Simulation summary

Compound	Space group	Case	Functional	Volume [Å³/atom]	experiment
orthorhombic Sc4SiSe2	Cmcm, #63	-	r2SCAN meta-GGA	21	-
rhombohedral TaTe2	R3m, #160	pressurized to 6 GPa	HSE06+D3(BJ)	23	TaTe2 (C2/m) at ambient pressure: volume 26.32 Å³/atom (diffraction)
rhombohedral In3Te4	R-3m, #166	-1.5% [0001] uniaxial strain	rVV10	32	-
orthorhombic Ti5Co6Ta	Cmmm, #65	-	DFT (PBEsol)	13	-
TaGe2	I4/mmm	-	OFR2	16	TaGe2 (P6222): volume 15.79 Å³/atom (diffraction)
rhombohedral TaCr3K3Se8	R-3m, #166	-	r2SCAN+rVV10	25	-
C54 TiGe2	-	-	r2SCAN meta-GGA	16	volume 15.97 Å³/atom (diffraction)
AcMn2Si2	I4/mmm	-	r2SCAN meta-GGA	20	-
Ti4Fe	I4/m	+1.6% biaxial strain in the (001) plane	EAM (force field)	16	-
TaTiNi2	P4/mmm	-	r2SCAN meta-GGA	14	-
tetragonal RuV5Ge2	P-4m2, #115	-	HSE06 hybrid DFT	13	-
rhombohedral ordered RaTe0.5S0.5	R-3m, #166	-	r2SCAN+rVV10	41	-
tetragonal K2C2	I41/acd, #142	-	HSE06 hybrid DFT	26	volume 26.00 Å³/atom (diffraction)
Sr2SnO4	P21/c	-	DFT (PBEsol)	16	-
tetragonal Zn4AuPt3	P4/mmm, #123	+1.5% [100] uniaxial strain	MACE-MPA-0 (machine-learned potential)	15	-
monoclinic MnBO3	C2/c, #15	-	r2SCAN+U	9	-